Mg8ZnGa2 (C2/m) / r²SCAN / Fermi-level density of states 0.32 per eV per atom
SnSO4 (Pnma), electrons / HSE06 + spin-orbit coupling / peak relaxation-time-normalized power factor at 300 K with S at least 100 μV K⁻¹ in absolute value 8.9 ×10¹⁰ W/(m K² s)
NaNd(CO₃)₂ (Pmc2₁) / r²SCAN / heat of formation -2.26 eV/atom
MnCuSe₂ (P4̄m2) / r²SCAN+rVV10 / magnetization M 1.00 μB per atom
Y₄C₇ (P2₁/c) / r²SCAN / VB1–VB2 splitting 0.05 eV
1L-PtSeS/1L-SnS / r²SCAN+rVV10 with HSE06 band edges (remark: this method failed a lab check: barrier for holes) / band offset VBM(SnS) − VBM(PtSeS) 1.12 eV
Mg₄Nb₂Pd₃Au₃ (I4/mmm) / r²SCAN / density of states within about 0.4 eV of the Fermi energy 0.497 states/eV per atom / ω_max(Γ) of the simulation cell 327.5 cm⁻¹
UPd₂Al₃ (P6/mmm) / r²SCAN / unscreened intraband plasma energy 3.84 eV / lowest of the three principal unscreened plasma energies 3.43 eV / lowest plasmon energy 15.53 eV / −ε′/ε″ (633 nm) 0.12 / total solar absorptance of an opaque surface 42 % / visible transmittance T_vis at a film thickness of 10 nm 30 %; vs measured: plasma energy = 5.46 eV (Optical reflectivity)
RbPbScBr₆ (P3̄1c) / HSE06 / calculated energy gap 4.29 eV
Im-3m Mo(110) on Pm-3m RbCaF3(110), fit 2 / r²SCAN+rVV10 (remark: this method failed a lab check: work of separation) / W_sep 0.951 J/m²
Ag₃Ga₂Al₄ (P1̄) / r²SCAN / Im ε_inter at ħω = 0.5 eV 195 / Im ε_inter at ħω = 0.75 eV 96 / Im ε_inter at ħω = 1 eV 54 / Im ε_inter at ħω = 1.25 eV 35 / Im ε_inter at ħω = 1.5 eV 26 / Im ε_inter at ħω = 2 eV 20
CsCl-type IrAl, uniaxial [001] strain of +1.5%, laterally clamped / HSE06 / E_strain 2.113 meV atom⁻¹ / stress along the uniaxial loading direction (positive for tension) 1.871 GPa
Ag8Zn4Ga (C2/m) / r²SCAN / Im ε_inter at ħω = 0.5 eV 124 / Im ε_inter at ħω = 0.75 eV 42 / Im ε_inter at ħω = 1 eV 20 / Im ε_inter at ħω = 1.25 eV 14 / Im ε_inter at ħω = 1.5 eV 13 / Im ε_inter at ħω = 2 eV 11
La₅Te₆ (C2/m) / r²SCAN+rVV10 / closest La–Te contact distance 3.21 angstrom
NbS2Cl2 (C2/m) / HSE06 (remark: it relaxed far from the starting structure) / atomic volume 26.2 Å³/atom; vs measured: volume = 21.75 Å³/atom (diffraction)
DyAl (Pbcm) / r²SCAN / 5d-projected local density of states at the Fermi level per eV per dysprosium atom 0.76 / 3p-projected local density of states at the Fermi level per eV per aluminum atom 0.22
C₁₅H₁₁BrO₂S (P1̄) / r²SCAN+rVV10 / single-crystal elastic constant C44 6.9 GPa / single-crystal elastic constant C55 8.0 GPa / single-crystal elastic constant C66 4.3 GPa / single-crystal elastic constant C14 -0.9 GPa / single-crystal elastic constant C15 -1.1 GPa / single-crystal elastic constant C16 0.0 GPa
L10 VPt, at 300 kelvin / r²SCAN / median mean free path (MFP) of heat-conducting phonons 31 nm / median group velocity of heat-carrying phonons 2.6 km s⁻¹ / median phonon lifetime (heat-carrying modes) 12 ps
anhydrite II (calcium sulphate), valence-band holes / HSE06 + spin-orbit coupling / maximum S²σ/τ at 300 K 16 ×10¹⁰ W/(m K² s) / maximum S²σ/τ at 600 K 32 ×10¹⁰ W/(m K² s) / maximum S²σ/τ at 900 K 38 ×10¹⁰ W/(m K² s)
MgNiSnO(PO₄)₂ (Pnma) / r²SCAN+U / mean Bader effective charge Q_B of Mg 1.80 e / mean Bader effective charge Q_B of Ni 1.40 e / mean Bader effective charge Q_B of Sn 2.67 e / mean Bader effective charge Q_B of P 3.89 e / mean Bader effective charge Q_B of O -1.52 e
ZrTiMoRh (P4mm) / r²SCAN / abs. cross section per particle volume (small sphere in water, 400–700 nm) 12 μm²/μm³ / abs. cross section per particle volume (small sphere in water, 700–1350 nm) 3.9 μm²/μm³
AgAuAl₂O₄ (P6̄m2) / PET-MAD-S 1.6 (machine-learned potential) / G_H 67.44 GPa / modulus of elasticity (Hill average) 178.5 GPa / C11 301.1 GPa / C12 90.96 GPa / C13 71.18 GPa / C33 464.1 GPa
C₅H₆O₄Zn (P2/c) / r²SCAN+rVV10 / modulus of elasticity in shear 8.8 GPa / tensile modulus 23.2 GPa / Poisson's ratio 0.31 / ρ 2.22 g/cm^3 / bulk modulus of elasticity 17.8 GPa / A^U 3.3
Er₂V₂O₇ (Fd3̄m) / r²SCAN+U / bulk elastic modulus 219 GPa